Computed values

- C40 tantalum disilicide: PBE0 unit-cell parameter a 4.769 Å, lattice parameter c 6.559 Å; vs observed: a = 4.78, c = 6.564 Å (hexagonal)
- monoclinic Cd₂ZnMgTe₄ (space group Cm, #8), (010)-plane biaxial strain: -3%: DFT (r2SCAN) unit-cell parameter a 14.62 Å, unit-cell parameter b 4.662 Å, lattice parameter c 7.636 Å, ρ 5.342 g/cm^3, mean distance to the closest neighbouring atom 2.702 Å, shortest Cd–X distance (X in the first shell) 2.794 Å
- triclinic Pb₂SnO₄ (space group P1, #1): r2SCAN+rVV10 unit-cell parameter a 5.064 Å, unit-cell parameter b 5.842 Å, lattice parameter c 8.378 Å, ρ 8.053 g/cm^3, mean distance to the closest neighbouring atom 2.104 Å
- 211 MAX phase AlNb₂C: optB88-vdW unit-cell parameter a 3.123 Å, lattice parameter c 13.899 Å; vs observed: a = 3.1, c = 13.8 Å (MAX phase)
- In4Te2SeS (space group R3m): HSE06+D3 unit-cell parameter a 4.143 Å, lattice parameter c 51.94 Å, ρ 5.327 g/cm^3, mean distance to the closest neighbouring atom 2.711 Å
- orthorhombic VTiB₂ (space group Pmc2₁, #26), at 10 GPa: DFT (r2SCAN) unit-cell parameter a 2.958 Å, unit-cell parameter b 4.395 Å, lattice parameter c 5.802 Å, ρ 5.303 g/cm^3, mean distance to the closest neighbouring atom 2.011 Å, shortest B–X distance (X in the first shell) 1.770 Å
- rhombohedral Ni₄Ti₃ (space group R3̄, #148): DFT (r2SCAN) unit-cell parameter a 11.16 Å, lattice parameter c 5.005 Å; vs observed: a = 11.24, c = 5.077 Å (hexagonal cell)
- MgCdSSe (space group P3m1), at 1 GPa: DFT (r2SCAN) unit-cell parameter a 4.163 Å, lattice parameter c 20.27 Å, ρ 4.056 g/cm^3, mean distance to the closest neighbouring atom 2.534 Å, shortest Cd–X distance (X in the first shell) 2.531 Å, maximum distance from Cd to its first-shell neighbors 2.605 Å
- hexagonal SiC (silicon carbide) (space group P6₃/mmc, #194): r2SCAN+rVV10 unit-cell parameter a 3.078 Å, lattice parameter c 7.207 Å, ρ 2.252 g/cm^3, mean distance to the closest neighbouring atom 1.777 Å; vs observed: SiC (hexagonal, P63mc): density = 3.2 g/cm³ (300 K)
- ordered chalcopyrite zinc tin phosphide: DFT (PBEsol) unit-cell parameter a 5.623 Å, lattice parameter c 11.29 Å, ρ 4.580 g/cm^3, mean distance to the closest neighbouring atom 2.401 Å; vs observed: a = 5.651 Å, density = 4.53 g/cm³ (chalcopyrite, from lattice constants)
- cubic AgBC₄N₄ (silver tetracyanoborate) (space group P4̄3m, #215): hybrid DFT (HSE06) unit-cell parameter a 5.783 Å, ρ 1.913 g/cm^3, mean distance to the closest neighbouring atom 1.306 Å; vs observed: a = 5.732 Å (single crystal, single-crystal X-ray diffraction), density = 1.964 g/cm³ (cubic, X-ray density)
- GeTiTe3, P substituting for Te in a sheet, 1 in 24: DFT (r2SCAN) (remark: doubtful: the cells may be in different spin or electronic states, so their differences needn't come from the stated change) unit-cell parameter a 6.895 Å, per-atom area change ΔA/A0 -2.045 %
- trigonal SnHf₂SSe₅ (space group P3m1, #156), (0001)-plane biaxial strain: -1%: HSE06+D3 unit-cell parameter a 3.704 Å, lattice parameter c 19.02 Å, ρ 6.633 g/cm^3, mean distance to the closest neighbouring atom 2.635 Å, shortest Se–X distance (X in the first shell) 2.653 Å, maximum distance from Se to its first-shell neighbors 2.669 Å
- trigonal PbCa₂Cl₆ (space group P3̄1m, #162), (0001)-plane biaxial strain: -0.75%: HSE06+D3 unit-cell parameter a 7.205 Å, lattice parameter c 5.936 Å, ρ 3.111 g/cm^3, mean distance to the closest neighbouring atom 2.766 Å, shortest Ca–X distance (X in the first shell) 2.751 Å, maximum distance from Ca to its first-shell neighbors 2.751 Å
- tetragonal In₂Pd₄Ca (space group P4₂/mnm, #136): DFT (r2SCAN) unit-cell parameter a 7.925 Å, lattice parameter c 4.312 Å, ρ 8.527 g/cm^3, mean distance to the closest neighbouring atom 2.747 Å, minimum atomic pair distance r_min 2.679 Å
- rhombohedral SnZrHfS₆ (space group R3, #146), at 2 GPa: r2SCAN+D3(BJ) unit-cell parameter a 6.290 Å, lattice parameter c 17.09 Å, ρ 4.940 g/cm^3, mean distance to the closest neighbouring atom 2.542 Å, shortest Sn–X distance (X in the first shell) 2.557 Å, maximum distance from Sn to its first-shell neighbors 2.557 Å